First-principles data

## Fe<sub>9</sub>C<sub>2</sub> [P321]
r2SCAN meta-GGA results
magnetic moment: 2.07 μB per atom

## monoclinic ZrTe<sub>3</sub> (001)/SnSe (010) (Cmcm) stack
r²SCAN+rVV10 results
shortest nearest-neighbor distance across the interface: 3.57 Å
dipole-induced potential shift at the interface: 0.342 eV

## VCo<sub>7</sub> [P-6m2]
TASK results
remark: doubtful
magnetic moment: 1.12 μB per atom

## scheelite ScVO<sub>4</sub>, electrons
r²SCAN + spin-orbit coupling results
Seebeck coefficient S at T = 300 K and doping concentration 1e+18 cm⁻³: -756 μV/K
Seebeck coefficient S at T = 300 K and doping concentration 1e+19 cm⁻³: -558 μV/K
Seebeck coefficient S at T = 300 K and doping concentration 1e+20 cm⁻³: -363 μV/K
Seebeck coefficient S at T = 300 K and doping concentration 1e+21 cm⁻³: -187 μV/K

## AuAsTe<sub>2</sub> [P2]
r²SCAN+rVV10 shifted to the HSE06 gap results
long-wavelength refractive index: 4.16
electronic contribution to the dielectric constant: 17.3
RI at 589 nm: 4.93
Δn (long-wavelength limit): 1.028
birefringence at a wavelength of 589 nm: 1.240
direct absorption onset at α = 1 μm⁻¹: 1.11 eV

## Hf<sub>3</sub>PtSe<sub>8</sub> [P-3m1]
HSE06+D3(BJ) results
min. optical phonon freq. at Γ (imag. as negative): 20.25 1/cm

## RuAl<sub>2</sub> [I4/mmm]
Boltzmann transport at a constant relaxation time (r²SCAN's bands fitted to HSE06's, with spin-orbit coupling) results
n-type Seebeck coefficient S (CRTA, n = 10²⁰ cm⁻³, T = 600 K): -343 μV/K
conductivity effective mass at a hole concentration of 10²⁰ cm⁻³ and 600 K: 0.24 m_0
Seebeck coefficient at 600 K and a hole concentration of 10²⁰ cm⁻³ in the constant relaxation time approximation: 153 μV/K
n-type power factor anisotropy at 600 K (best-axis peak over worst-axis value at the same doping): 1.4
p-type PF_best/PF_worst at 600 K and the optimal doping for the best axis: 1.6
complexity factor N<sub>v</sub>*K* at an electron doping level of 10²⁰ cm⁻³ and T = 600 K: 7.2

## Na<sub>2</sub>CeBr<sub>6</sub> [P-31c]
HSE06 hybrid DFT results
theoretical lowest direct bandgap: 2.66 eV
theoretical E<sub>g</sub> (with SOC): 2.45 eV
theoretical SOC-corrected minimum direct gap: 2.45 eV

## ordered WSi<sub>1.5</sub>Ge<sub>0.5</sub> [Amm2], +2.4% uniaxial strain parallel to [100]
PET-OMAD-S (machine-learned potential) results
E(ε) − E(0): 9.544 meV atom⁻¹
uniaxial normal stress (compression negative): 9.066 GPa

## MgCdZn<sub>4</sub>Te<sub>6</sub> [P3m1]
DFT (PBEsol) results
Voigt–Reuss–Hill shear modulus: 18.36 GPa
isotropic Young's modulus in the Voigt–Reuss–Hill (VRH) scheme: 48.55 GPa
C11: 71.15 GPa
C12: 34.56 GPa
C13: 27.71 GPa

## FrPbF5 [Imma]
r2SCAN meta-GGA results
conduction-band density-of-states effective mass: 0.84 m_0
effective conduction band density of states (300 K): 1.9e+19 cm^-3
energy distance from the lowest conduction band to the next: 1.44 eV
m<sub>h</sub>: 2.6 m_0
m<sub>dh</sub>*: 2.4 m_0
effective density of states at the valence band edge at 300 K: 9.2e+19 cm^-3

## ScTaO<sub>4</sub> [Pnc2], Cl replacing O (Cl<sub>O</sub>), growth environment most conducive to this defect, lattice site 4c (0.19, 0.21, 0.29)
r²SCAN with HSE06 band edges results
remark: further charges may be stable
formation energy at the VBM for charge state +1: -2.02 eV
formation energy at the VBM for charge state 0: 2.58 eV

## FeAu3 [P4/mmm]
r2SCAN meta-GGA results
magnetic moment: 0.00 μB per atom
observed: FeAu3 (alloy, Fm-3m): saturation moment per atom = 0.725 μB

## CsCl-type FeAl
r2SCAN meta-GGA results
m<sub>spin</sub>(Fe): 2.30 μB
observed: ordered moment = 0 μB (for Fe)

## Fm-3m PtSn2(111) on C2/c Y2SiO5(11-1)
r²SCAN+rVV10 results
shortest nearest-neighbor distance across the interface: 2.07 Å
dipole-induced potential shift at the interface: 1.58 eV

## bazirite (BaZrSi<sub>3</sub>O<sub>9</sub>)
r2SCAN meta-GGA results
hole eff. mass (ab plane): 9.6 m_0
c-axis hole effective mass: 1.3 m_0

## CsSiAsTe [P63mc]
r2SCAN meta-GGA results
atomic volume: 33.7 Å^3/atom

## Rb<sub>2</sub>CuVS<sub>4</sub> [Fddd], using the r2SCAN-rVV10 relaxed structure
DD-RSH-CAM with spin-orbit coupling results
theoretical bandgap energy: 3.47 eV

## WMo<sub>6</sub> [I4/mmm]
r2SCAN meta-GGA results
theoretical bandgap energy: 0.00 eV

## Y<sub>2</sub>Rh<sub>4</sub>Ga<sub>5</sub> [Fmmm]
r2SCAN meta-GGA results
Re ε<sub>r</sub> at 633 nm wavelength: -0.46
Im(ε) at 633 nm: 17

## Mg<sub>8</sub>Rh<sub>2</sub>Ag [Cmmm]
r2SCAN meta-GGA results
unscreened free-electron (Drude) plasma energy: 4.67 eV
minimum principal-axis bare plasma energy ħω_p,min: 3.95 eV
lowest plasmon energy: 12.14 eV
plasmonic figure of merit −ε′/ε″ at 633 nm: 0.41
solar absorptance of an opaque sample: 33 %
visible light transmission (VLT) through a 10 nm film: 28 %

## SrPt<sub>2</sub>Al<sub>3</sub> [C2/m]
r2SCAN meta-GGA results
formation energy per atom: -0.96 eV/atom

## Sc<sub>5</sub>ZrPd<sub>6</sub> [Immm]
r2SCAN meta-GGA results
wavelength of the dip in reflectivity: 440 nm
R at the reflectance dip: 22 %

## V<sub>7</sub>Co [I4/mmm], (100) surface, 10.3 Å thin film
HSE12s results
density of states within about 0.2 eV of the Fermi energy: 0.709 states/eV per atom